Calculated properties

r2SCAN+rVV10, from the Fermi surface predicts that GeAsTe2 in P4/mmm, #123 has a mean plasma frequency of 7.87 eV. r2SCAN+rVV10, from the Fermi surface gives La2Ni2Te in P-6m2, #187 a mean plasma frequency of 2.20 eV. r2SCAN, from the Fermi surface predicts that L12 LuAl3 in Pm-3m, #221 has a mean plasma frequency of 6.31 eV. Experimentally, SrVO3 (Pm-3m) has a plasma energy of 2.42 eV (film, Drude fit to infrared ellipsometry). r2SCAN, from the Fermi surface predicts that perovskite SrVO3 has a mean plasma frequency of 3.27 eV.